{"compound": "Al3PBi2", "space_group": "P3m1, trigonal", "method": "HSE06", "remark": "doubtful: it includes the strain energy of another functional's geometry", "energy of formation [eV/atom]": -0.15}
{"compound": "Li2MoS4", "space_group": "I-42m", "method": "r²SCAN+rVV10", "density [g/cm³]": 2.384, "mean distance to the nearest neighbour [Å]": 2.273, "lattice constant a [Å]": 6.026, "lattice constant c [Å]": 9.134, "mean distance from the Mo site to its 4 nearest neighbours [Å]": 2.191}
{"compound": "Mg-Pd-Au compound MgPd2Au", "space_group": "Fm-3m, cubic", "method": "r2SCAN", "states at the Fermi level per eV per atom of its element (Pd 4d)": 0.12, "states at the Fermi level per eV per atom of its element (Au 5d)": 0.063}
{"compound": "calcium nickel boride (CaNi4B)", "space_group": "P6/mmm, hexagonal", "method": "r2SCAN", "remark": "without LO-TO splitting", "top optical phonon [cm-1]": 641}
{"compound": "Co6AlGa", "space_group": "P4/mmm", "system": "+1.5% biaxial strain in the (110) plane, other dimensions held", "method": "PBEsol", "density of states within about 0.2 eV of the Fermi level [states/eV per atom]": 1.483, "spin polarisation near the Fermi level [%]": -74.85, "largest spin moment on one atom [μB]": 1.590, "mean in-plane stress, positive in tension [GPa]": 6.404}
{"compound": "rubidium indium plutonium oxide (Rb2InPuO6)", "space_group": "Fm-3m, cubic", "method": "r2SCAN", "calculated least direct gap [eV]": 1.78, "calculated band gap with spin-orbit coupling [eV]": 1.31}
{"compound": "RhSbSe4", "space_group": "C2/m", "method": "r²SCAN+rVV10 and r²SCAN", "electron Frohlich coupling": 0.612, "electron polaron binding [meV]": 12, "electron polaron mass [m_e]": 1.8, "hole Frohlich coupling": 0.398, "hole polaron binding [meV]": 7.7, "hole polaron mass [m_e]": 0.42}
{"compound": "neptunium palladium silicide (NpPd2Si2)", "space_group": "I4/mmm, tetragonal", "method": "r2SCAN", "interband ε2 (0.5 eV)": 60, "interband ε2 (0.75 eV)": 42, "interband ε2 (1 eV)": 29, "interband ε2 (1.25 eV)": 23, "interband ε2 (1.5 eV)": 19, "interband ε2 (2 eV)": 13}
{"compound": "Zn3Mg3S2Se4", "space_group": "Cm, monoclinic", "method": "MACE-MPA-0 (machine-learned potential)", "remark": "without LO-TO splitting", "top optical phonon [cm-1]": 324}
{"compound": "La2MgPd4Si3", "space_group": "P-4m2", "method": "r2SCAN", "reflectance (450 nm) [%]": 44, "reflectance (550 nm) [%]": 46, "reflectance (633 nm) [%]": 50, "reflectance (650 nm) [%]": 50}
{"compound": "C26H16O2", "space_group": "P21/c, monoclinic", "system": "P = 0.5 GPa", "expt.": "C26H16O2 (P21/c) at ambient pressure: volume 10.26 Å³/atom (296 K, diffraction)", "method": "PET-OMat-S+D3(BJ) (machine-learned potential)", "volume [Å³/atom]": 9.4}
{"compound": "strontium platinum oxide (SrPtO3)", "space_group": "Imma, orthorhombic", "system": "(100) in-plane biaxial strain of +2%, no out-of-plane cell relaxation", "method": "r2SCAN", "remark": "without LO-TO splitting", "top optical phonon [cm-1]": 593}